Calculated properties

chromium pentafluoride (CrF5) [C2/c, no. 15] | r2SCAN+U+rVV10 | V/N: 12.1 Å^3/atom
C8H8N2O3 [P-1, no. 2] | r2SCAN+rVV10 | V/N: 9.1 Å^3/atom; vs measured: volume 9.53 Å³/atom (130 K, diffraction)
indium nitride (InN) [P4_2/mnm, no. 136] | GAM | V/N: 17.3 Å^3/atom; vs measured: InN (P63mc): volume 15.39 Å³/atom (diffraction)
barium metavanadate (BaV2O6) [C2/m, no. 12] | PET-OMAD-S (machine-learned potential) | V/N: 17.9 Å^3/atom
Na2MgTiS4 [I-42m, no. 121] | r²SCAN | V/N: 21.0 Å^3/atom
SrCa2Br6 [C2/m, no. 12] | r2SCAN+rVV10 | V/N: 33.6 Å^3/atom
Cd2Sn2As3Sb [C2, no. 5] | HSE06 | V/N: 29.8 Å^3/atom
FrLiZnPo2 [I-4m2, no. 119] | PBEsol | V/N: 33.0 Å^3/atom